First-principles data

DFT (PBEsol) run on Na3LiS4 [P-6m2] (remark: doubtful) finished: εs = 8.9
DFT (r2SCAN) run on Li₃In₃Mo₂O₁₂ [R3] finished: εs = 32.0
DFT (PBEsol) run on ordered Ta₀.₅Nb₀.₅N [Imm2] (remark: doubtful) finished: εs = 25.2
DFT (r2SCAN) run on BeAl₂S₄ [I4̄] finished: εs = 7.3
r²SCAN+rVV10 run on Ra₂ZrSe₄ [Pnma] finished: εs = 18.2
DFT (PBE) run on ordered Mg₀.₅Zn₀.₅O [P3m1], -1.6% strain applied along the [0001] axis finished: εs = 7.8
DFT (PBE) run on wurtzite lithium iodide finished: εs = 5.2; vs experiment: LiI (Fm-3m): static permittivity = 16.85
DFT (PBEsol) run on ordered Sc₀.₇₅In₀.₂₅N [C2/m] finished: εs = 45.2
DFT (PBEsol) run on K₄Ag₂AsBi [Amm2], -1.5% isotropic strain within the (001) plane (remark: doubtful) finished: εs = 12.6
r²SCAN+rVV10 run on BaNbO2N [Pmc21] finished: εs = 36.1
DFT (r2SCAN) run on La₃AgSiS₇ [P6₃] finished: εs = 15.2
r²SCAN+rVV10 run on Rb₂HfAs₂ [Ibam] finished: εs = 10.4
DFT (PBEsol) run on CsRbH2 [P4/mmm] finished: εs = 10.8
DFT (r2SCAN) run on Hf₃SnO₈ [P4̄3m] finished: εs = 35.0; vs experiment: Hf3SnO8 (alloy, Pbcn): static permittivity = 13 (dielectric measurement)
DFT (PBEsol) run on silicon-I, under 4.5 GPa pressure finished: εs = 13.2; vs experiment: Si (Fd-3m) at ambient pressure: static permittivity = 11.67 (298 K, at 900 GHz)
DFT (r2SCAN) run on Rb₂CdF₄ [I4/mmm] finished: εs = 10.6